Co7 Ga1 (space group Fm3̄m, cubic)
functional: DFT (r2SCAN)
CIE 1976 lightness: 82
CIE a*: 3
b*: 4
C* value in CIELAB color space: 5

B3 CaTe, at 1.5 gigapascals
functional: GW (G₀W₀@HSE06)
theoretical E_gap: 4.84 eV
measured: CaTe (Fm-3m) at ambient pressure: optical gap 4.1 eV

Ge1 Pt1 Si1 Y2 (space group C2/m, monoclinic)
functional: DFT (r2SCAN)
magnetic moment per atom: 0.10 Bohr magnetons per atom

Ga1 Mo1 Ti2 (space group P4/mmm, tetragonal)
functional: DFT (r2SCAN)
absorption cross section per particle volume (C_abs/V) for a small sphere immersed in water, 400 to 700 nm: 9.6 μm²/μm³
absorption cross section per particle volume (C_abs/V) for a small sphere immersed in water, 700 to 1350 nm: 4.1 μm²/μm³

Ir1 Pd2 Sn4 (space group R3̄m, rhombohedral)
functional: DFT (r2SCAN)
ρλ product along the least favorable axis: 25.4 ×10⁻¹⁶ Ω m²

Au2 Ga2 La1 Y1 (space group P3̄m1, trigonal)
functional: DFT (r2SCAN)
ρλ product along the least favorable axis: 21.2 ×10⁻¹⁶ Ω m²

Mg1 Pb5 S3 Se3 (space group P4/mmm, tetragonal)
functional: PET-OMat-S (machine-learned potential)
cell volume per atom: 27.4 Å3/atom

Al1 Ge1 Ni1 (space group F4̄3m, cubic), [110] axis strained uniaxially by +1.6%
functional: SevenNet-l3i5 (machine-learned potential)
strain energy: 1.022 meV atom⁻¹
axial stress under uniaxial loading (tensile positive): 1.417 GPa

Hg3 Se1 Te2 (space group Imm2, orthorhombic)
functional: r2SCAN+rVV10
compression modulus: 46 GPa

ordered Mg₀.₅Zn₀.₅Se (space group Pmc2₁, orthorhombic), n-type conduction
functional: HSE06 with spin–orbit coupling
(S²σ/τ)_max at T = 300 K: 1.7 ×10¹⁰ W/(m K² s)
(S²σ/τ)_max at T = 600 K: 4.7 ×10¹⁰ W/(m K² s)
(S²σ/τ)_max at T = 900 K: 8.4 ×10¹⁰ W/(m K² s)

YbNiC2 (space group Amm2)
functional: DFT (PBEsol)
remark: 4f moments left out
D(E) averaged from about 0.4 eV below to about 0.4 eV above EF: 0.169 states/eV per atom
largest local spin magnetic moment μ_spin: 0.000 μ_B

Mg1 O7 V3 (space group Pnma, orthorhombic)
functional: r2SCAN+U
shear elastic modulus: 40 GPa
E-modulus: 104 GPa